First-principles data

Crystal; Symmetry; Functional; Calculated band gap [eV]; experiment
cobalt monogermanide (CoGe); F4̄3m, #216; HSE06; 0.00; CoGe (P213): band gap 0 eV (metallic, no gap)